DFT results

We ran DFT-r2SCAN on CuZr₂La (P4mm) and found that its nearest neighbours (Zr–Cu) is 2.77 Å, its nearest neighbours (Zr–Zr) is 3.12 Å and its nearest neighbours (La–Cu) is 3.22 Å. When Sc5MgSi (P21/m) is calculated with PET-OMat, harmonic, on a structure that the potential relaxed and DFT didn't, the lowest optical phonon at Γ (negative if imaginary) by a learned potential is 33 cm⁻¹, the highest phonon at Γ without the LO shift by a learned potential is 296 cm⁻¹, the lowest phonon among the waves that double the cell (negative if imaginary) by a learned potential is -30 cm⁻¹, the most imaginary phonon (negative, or 0 if there is none) by a learned potential is -30 cm⁻¹ and the top of the phonon spectrum by a learned potential is 316 cm⁻¹. When ScNi2Si2 (P4/nmm) is calculated with DFT-r2SCAN, the resistivity times mean free path along worst axis is 16.1 ×10⁻¹⁶ Ω m². We ran DFT-PBEsol on InCuPtMg (F-43m) and found that its lowest optical phonon at the zone centre (negative if imaginary) is 88.89 cm⁻¹. When AuLaBaTe₂Se (Cmcm) is calculated with r²SCAN + SOC (remark: The undoped crystal's own electrons and holes change the coefficient by 10 μV/K or more up to 10¹⁸ per cm³ at 900 K, and the second set's often at heavier doping and lower temperature too. Those values hang on the gap, and on giving electrons and holes the same relaxation time. r2SCAN usually makes a gap too narrow. HSE06 gives these bands a gap of 1.31 eV), the undoped Seebeck coefficient (a, 900 K) is -114 μV/K, the undoped Seebeck coefficient (b, 600 K) is 131 μV/K, the undoped Seebeck coefficient (b, 900 K) is 127 μV/K, the undoped Seebeck coefficient (c, 600 K) is -240 μV/K and the undoped Seebeck coefficient (c, 900 K) is -191 μV/K. We ran DFT-r2SCAN on verneite (Al₂Ca₃Na₂F₁₄) and found that its bulk over shear modulus is 2.13, its longitudinal sound speed is 5.77 km/s, its transverse sound speed is 3.10 km/s, its mean sound speed is 3.46 km/s, its Debye temperature is 443 K and its minimum lattice thermal conductivity is 1.2 W/(m K). We ran DFT-r2SCAN on the (101) surface of ScZr4In5 (P4/mmm) (9.3 Å film) and found that its work function is 3.69 eV. When ThCdK₂Te₃S (Pm) is calculated with PET-MAD-S 1.6+D3(BJ) (machine-learned potential), the volume is 34.8 Å³ per atom. We ran DFT-HSE06 on the (110) surface of Hg3BeS4 (I-42m) (ending in HgBeS2 over S, from the bulk band edges) and found that its surface electron affinity is 4.90 eV. When the (110) surface of Ta2W3 (P4/mmm) (9.0 Å film) is calculated with DFT-PBEsol, the surface energy is 3.24 J/m². When titanium(IV) sulfate (C2/m) is calculated with DFT-HSE06, the computed band gap is 3.92 eV. When Cu2ZnGeSe4 (I-4) is measured, the band gap is 1.38 eV (powder, diffuse reflectance). When Cu2ZnGeSe4 (Pmn21) is calculated with mBJ, the computed smallest direct gap is 0.657 eV. We ran r²SCAN+rVV10 on KOsOBr4 (C2/m) and found that its energy above hull is 4 meV/atom, its cohesive energy is 3.53 eV/atom and its density is 5.35 g/cm³. When a Li vacancy in ScLi₂IO₆ (R3) (on the 3a site, fractional coordinates 0, 0, 0.49) is calculated with r²SCAN with HSE06 band edges (remark: further charges may be stable), the unpaired electrons (charge 0) is 1 and the unpaired electrons (charge -1) is 0.00. We ran r²SCAN+rVV10 on the (001) surface of In3AsSe3 (Cm) (remark: may be polar) and found that its surface energy is 0.62 J/m². When ordered Cs₀.₅K₁.₅UTe₃ (C2/m) is calculated with r²SCAN+rVV10, the electrons per atom (filled shells, Cs 5p) is 6.0, the band centre from the Fermi level (filled shells, Cs 5p) is -8.67 eV, the electrons per atom (filled shells, K 3p) is 6.0, the band centre from the Fermi level (filled shells, K 3p) is -14.25 eV, the electrons per atom (filled shells, U 6d) is 2.4 and the electrons per atom (filled shells, U 5f) is 2.9. We ran r²SCAN+rVV10 on AlHBr₄ (C2/c) and found that its nearest neighbours (H–Br) is 1.71 Å and its nearest neighbours (Al–Br) is 2.47 Å. We ran DFT-r2SCAN on MgCa₂BaSi₂O₈ (P-3) (600 K) and found that its lattice thermal conductivity is 2.0 W/(m K), its isotopically pure lattice thermal conductivity is 2.0 W/(m K), its lattice thermal conductivity in 100 nm grains is 1.8 W/(m K), its lattice thermal diffusivity is 0.65 mm²/s, its isochoric heat capacity is 3.01 MJ/(m³ K) and its heat capacity weighted anharmonic linewidth percent of frequency is 4.7. When InTe₃ (Cmcm) is calculated with r²SCAN+rVV10, the wavelength (dip in reflectance) is 480 nm and the reflectance (dip in reflectance) is 55 %. When amorphous Al0.5Be0.5O1.07N0.12 on GaN is calculated with r²SCAN with hybrid band edges (remark: a learned potential made the glass; this method failed a lab check: barrier for electrons), the electron barrier is 2.50 eV. We ran r²SCAN+U on iron metagermanate (C2/c) and found that its elastic constant (C44) is 45.4 GPa, its elastic constant (C55) is 44.7 GPa, its elastic constant (C66) is 31.9 GPa, its elastic constant (C15) is 31.4 GPa, its elastic constant (C25) is 10.9 GPa and its elastic constant (C35) is 5.3 GPa. When Ga₄GeO₈(001)/Ba₂ZnN₂(001) is calculated with r²SCAN+rVV10, the work of separation is 0.92 J/m², the shortest distance across is 2.77 Å and the interface dipole is 3.26 eV. When TlPCl₃ (P-1) is calculated with r²SCAN + SOC, the valence spin splitting is 0.00 meV, the valence spin splitting coefficient α is 0.00 eV Å, the conduction spin splitting is 0.00 meV and the conduction spin splitting coefficient α is 0.00 eV Å. When Sr7EuIr2O12 (R32) is calculated with DFT-r2SCAN, the site moments (Eu) is 6.16 μB and the site moments (Ir) is 0.15 μB. When Ni₇Mo (Fm-3m) is calculated with SevenNet-0 (machine-learned potential), the longitudinal speed of sound in a polycrystal is 5.682 km/s, the transverse speed of sound in a polycrystal is 2.647 km/s and the elastic Debye temperature is 393.5 K. When P-site Ge in CdAsP (I2₁2₁2₁) (in the growth regime where the defect forms most readily) is calculated with r²SCAN with HSE06 band edges, the formation energy with Fermi level at valence band top (charge +2) is 1.42 eV, the formation energy with Fermi level at valence band top (charge +1) is 1.08 eV, the formation energy with Fermi level at valence band top (charge 0) is 1.45 eV and the formation energy with Fermi level at valence band top (charge -1) is 1.62 eV. We ran DFT-r2SCAN on EuLaNaF₆ (P3) and found that its energy above hull is 0.0 meV/atom, its cohesive energy is 5.43 eV/atom and its density is 5.59 g/cm³. When IrMoTa₆ (I4/mmm) is calculated with DFT-r2SCAN, the electrons per atom (filled shells, Ta 5d) is 4.0, the band centre from the Fermi level (filled shells, Ta 5d) is -2.22 eV, the electrons per atom (filled shells, Mo 4d) is 5.4, the band centre from the Fermi level (filled shells, Mo 4d) is -2.18 eV, the electrons per atom (filled shells, Ir 5d) is 7.8 and the band centre from the Fermi level (filled shells, Ir 5d) is -3.91 eV. We ran r²SCAN+rVV10 on AlBa₃S₄Br (Pnma) (600 K) and found that its frequency below which heat is carried (50%) is 31 cm-1 and its frequency below which heat is carried (90%) is 89 cm-1. We ran DFT-r2SCAN on Y3Mg3CuAuZn (P-6) and found that its states at the Fermi level per eV per atom of its element (Y 4d) is 1.48, its states at the Fermi level per eV per atom of its element (Cu 3d) is 0.073, its states at the Fermi level per eV per atom of its element (Au 5d) is 0.071 and its states at the Fermi level per eV per atom of its element (Zn 3d) is 0.014. We ran DFT-r2SCAN on alpha-lithium aluminate (R-3m) (600 K) and found that its lattice thermal conductivity (a) is 13 W/(m K), its lattice thermal conductivity (b) is 13 W/(m K) and its lattice thermal conductivity (c) is 5.2 W/(m K). When Ga₅Pd₂Mg (Immm) is calculated with DFT-r2SCAN, the absorption of a small sphere in water (400 to 700 nm) is 12 μm²/μm³ and the absorption of a small sphere in water (700 to 1350 nm) is 3.5 μm²/μm³.